DFT results

| formula | space group | case | measured | theory | result |
|---|---|---|---|---|---|
| Zr2Mg3N3 | I4/mmm | - | - | DFT (r2SCAN) | ΔE_f -1.18 eV/atom |
| ordered Mg0.5Cd0.5 | P-6m2 | no spin | Mg0.5Cd0.5 (Pmma): volume = 21.31 Å³/atom (diffraction) | DFT (r2SCAN) | atomic volume 21.5 Å³/atom |
| ScGaN2 | R-3m | +0.5% biaxial strain in the (0001) plane | - | DFT-PBEsol | shear modulus (VRH average) 101.2 GPa; Hill Young's modulus E_H 261.9 GPa; C11 416.2 GPa; C12 130.5 GPa; C13 99.50 GPa |
| AgMo3 | Pm-3n | - | - | MACE-MPA-0 (machine-learned potential) | K_0 270 GPa |
| Al3Ga3AsP5 | P1 | +1.5% shear strain between [100] and [001] | - | PBE+D3(BJ) | calculated minimum vertical band gap 1.594 eV |
| B2 AuLu | Pm-3m | +3% biaxial strain in the (001) plane, other dimensions held | - | DFT-PBEsol | electron-phonon resistivity at 300 K 23.7 uOhm cm |
| L12 Pt3Sn | Pm-3m | -1% biaxial strain in the (001) plane | - | DFT-PBEsol | ab-plane ρ × λ 28.60 10⁻¹⁶ Ω m²; ρλ along the c-axis 36.19 10⁻¹⁶ Ω m²; total energy per atom referenced to zero strain 2.602 meV per atom; mean in-plane normal stress in the tension-positive convention -2.664 GPa |
| ordered YThSb0.5As1.5 | R-3m | - | - | PBEsol, Reuss's bound at 300 K | Reuss-averaged bulk modulus at 300 K (PBEsol) 86 GPa |
| rhombohedral molybdenum diboride | - | - | MoB2 (phase not stated): formation enthalpy = -23 kcal/mol (298 K) | DFT (r2SCAN) | ΔE_f -0.45 eV/atom |
| Cs2ZrS2Cl2 | I4/mmm | - | - | DFT (r2SCAN) | ΔE_f -2.01 eV/atom |
| Zr (zirconium) | P63/mmc | - | Zr (α, P63/mmc): density = 6.5 g/cm³ | DFT (r2SCAN) | volumetric mass density 6.46 g cm⁻³; signed distance to the hull of all other phases (positive above) 65 meV per atom; density of states at the Fermi energy 1.31 per eV per atom |
| WTaGe | P3m1 | - | - | DFT (r2SCAN) | θ_D^el 281.7 K |